DFT results

Compound, Space group, Method, Remark, Result, observed
Cs2CdGe3S8, P212121, B3LYP, -, calculated least direct gap 3.70 eV, band gap 3.38 eV (orthorhombic)
Sm6CrO12, R-3, hybrid DFT (HSE06), 4f levels left out, calculated least direct gap 1.84 eV, -
Na2Ta4O11, R-3c, hybrid DFT (HSE06), -, calculated least direct gap 5.18 eV, "smallest direct gap 4.5 eV (powder, UV-vis diffuse reflectance)"
C18H20N4O6, P-1, r2SCAN+rVV10, -, calculated least direct gap 2.53 eV, -
hexagonal Al4SiC4, -, DFT (r2SCAN), -, calculated least direct gap 2.16 eV, "smallest direct gap 3.2 eV (hexagonal wurtzite-type Al4SiC4, phase modulated spectroscopic ellipsometry)"
CaPtF6, C2/m, DFT (r2SCAN), -, calculated least direct gap 3.19 eV; calculated band gap with spin-orbit coupling 2.96 eV, -
YAuSnSe3, Pnma, hybrid DFT (HSE06), -, calculated least direct gap 1.26 eV; calculated band gap with spin-orbit coupling 0.47 eV; calculated least direct gap with spin-orbit coupling 1.23 eV, -
TiSn3O6, R3, hybrid DFT (HSE06), -, calculated least direct gap 2.52 eV; calculated band gap with spin-orbit coupling 2.46 eV, -